Computed values

With PBE, we obtain for GaIn₂P₃ (Imm2, orthorhombic) a volume of 24.5 Å³ per atom.
Calculations on Be₂Li₃I₇ (C2/m, monoclinic) with r2SCAN+rVV10 yield a volume of 30.9 Å³ per atom.
Calculations on ordered PdIn₀.₈Ga₀.₂ (P4/mmm, tetragonal) with r2SCAN yield a volume of 16.9 Å³ per atom.
Calculations on Fe₃Rb₅Cl₁₂ (P1, triclinic) with r2SCAN+U+rVV10 yield a volume of 29.4 Å³ per atom.
With PET-OMAD-S (machine-learned potential), we obtain for NaCl-type hafnium monocarbide (+3% axial strain in the [001] direction) a volume of 12.5 Å³ per atom.
Calculations on MgCrV2O6 (R3) with r2SCAN yield a volume of 9.8 Å³ per atom.
With r2SCAN, we obtain for La2MgZrO6 (C2/m) a volume of 13.2 Å³ per atom.
With GFN1-xTB (tight binding), we obtain for fcc platinum a volume of 17.3 Å³ per atom. In experiments on it, the volume is 15.09 Å³/atom (diffraction).
With Tersoff (force field), we obtain for zinc-blende GaAs (F-43m) a volume of 22.6 Å³ per atom. In experiments on it, the volume is 22.59 Å³/atom (diffraction).
Calculations on ordered Mg₀.₅Cd₀.₅Te (P4̄m2, tetragonal) with PBEsol yield a volume of 33.8 Å³ per atom.
With PET-OMAD-S (machine-learned potential), we obtain for Ru₂ScZr (P4/mmm, tetragonal) a volume of 16.3 Å³ per atom.
With r2SCAN, we obtain for Fe₄Ca₄O₁₁ (P1, triclinic) a volume of 11.4 Å³ per atom.
With PBE0, we obtain for PbKF₃ (R3̄, rhombohedral) a volume of 20.3 Å³ per atom.
With PBEsol, we obtain for MoMnSr₂O₆ (Fm3̄m, cubic) a volume of 11.4 Å³ per atom. Experiment gives MoMnSr2O6 (P21/c) a volume of 12.81 Å³/atom (diffraction).
Calculations on MnLiF₃ (R3c, rhombohedral) with r2SCAN+U yield a volume of 11.0 Å³ per atom.
With PBE, we obtain for Co₄Y₃B₄N₃ (I4/mmm, tetragonal) a volume of 10.9 Å³ per atom.
With r2SCAN+rVV10, we obtain for Th2PtSi3 (Imm2) a volume of 20.8 Å³ per atom.
Calculations on Be5Pt (F-43m) with PBEsol yield a volume of 8.7 Å³ per atom.
With PBE, we obtain for LuPt4Si2 (P42/mnm) a volume of 16.6 Å³ per atom.
With SevenNet-0 (machine-learned potential), we obtain for CoNiGeSi3 (R3m) a volume of 13.6 Å³ per atom.
With PBEsol, we obtain for Nowotny–Juza lithium zinc phosphide a volume of 15.2 Å³ per atom. As measured, it has a volume of 16.08 Å³/atom (diffraction).
Calculations on rock salt sodium iodide with MS2 yield a volume of 33.5 Å³ per atom. Experiment gives it a volume of 33.90 Å³/atom (diffraction).
With PBE, we obtain for delafossite copper indium oxide (R3̄m, rhombohedral) (P = 6 GPa) a volume of 13.6 Å³ per atom. In the lab, CuInO2 (R-3m) at ambient pressure shows a volume of 13.60 Å³/atom (diffraction).
Calculations on RuNaAs (P4/nmm, tetragonal) with r2SCAN yield a volume of 19.0 Å³ per atom.